Computed values

Formula	Symmetry	Case	measured	Method	Remark	Result
cubic antiperovskite Na3OCl	-	(110) facet, a half layer of Na termination above NaOCl	-	r2SCAN	-	outward displacement of the outermost Na atoms relative to the slab centre -0.61 angstrom
Ru2Cu2O5	No. 2	-	-	r2SCAN	-	E_f -0.9 eV/atom
Fe5CuO8	No. 216	-	-	PBEsol+U	-	peak electromechanical coupling k² of the shear thickness mode 0.2 %; largest effective e31 of a substrate-clamped film 0.16 C m⁻²; maximum thin-film energy harvesting figure of merit 0.16 GPa
Ge(110) (Fd-3m)/ZnSnP2(110) (I-42d) heterostructure	-	-	-	r2SCAN+rVV10 with dielectric-dependent hybrid r2SCAN band edges	not checked against measurements	barrier height for holes going from Ge to ZnSnP2 0.88 eV; barrier height for electrons going from ZnSnP2 to Ge -0.29 eV
AuCaBaSi3	No. 69	-	-	r2SCAN	-	computed E_gap 0.0 eV
KNaMg2Sb2	P4mm	-	-	r2SCAN+rVV10	-	E_hull 14 meV atom⁻¹; E_coh 2.56 eV/atom; density 3.33 g/cc; formation energy E_f calculated with spin–orbit coupling (SOC) -0.679 eV/atom
ScPtAuIn	F-43m	-	-	r2SCAN	-	interband ε2 at 0.5 eV 87; interband ε2 at 0.75 eV 52; interband ε2 at 1 eV 37; interband ε2 at 1.25 eV 19; interband ε2 at 1.5 eV 9.7; interband ε2 at 2 eV 5.7
Sr2LaRuO6	C2/m	-	-	r2SCAN	-	E_hull 36 meV atom⁻¹; E_coh 5.71 eV/atom; density 5.76 g/cc
Cd4SeS3	No. 215	-	-	PBEsol	-	maximum zone-centre phonon frequency ω_max of the modelled cell 277.3 cm^-1; formation energy referenced to the F-43m phases of CdS and CdSe 4.499 meV atom⁻¹
ZnCN2	No. 166	-	ZnCN2 (I-42d): volume 13.16 Å³/atom (293 K, diffraction)	r2SCAN	-	average volume per atom 11 Å³/atom
Sc2AlGaN4	C2/m	+1.2% biaxial strain in the (001) plane	-	PBEsol	-	computed direct band gap 1.507 eV
Bi3TmTl4S8	No. 166	-	-	r2SCAN+rVV10 shifted to the HSE06 gap	4f levels left out	computed excess of the optical onset over the energy gap 0.48 eV; direct absorption edge (α = 10 μm⁻¹) 2.31 eV; α_direct at λ = 589 nm 5.8 per μm; theoretical maximum power conversion efficiency of a 0.5 μm thick solar cell from direct absorption 20.0 %